Within r2SCAN meta-GGA, rhombohedral GdZnPO (R-3m, #166) is found to have a paramagnetic Curie temperature θ_p of -28 K. Experiment gives it a Curie-Weiss temperature of -12 K (give or take 1, from the magnetic susceptibility, on a single crystal).

K2OsF6 (P-3m1) was studied in r2SCAN meta-GGA, where its paramagnetic Curie temperature θ_p equals -4.2 K.